Calculated properties

Co3Sn2S2 (R-3m) by DFT (r2SCAN) -> spin moment of Co 0.44 μB; vs measured: ordered moment = 0.33 μB (rhombohedral shandite, single crystal, for Co, 10 K, SQUID hysteresis loop)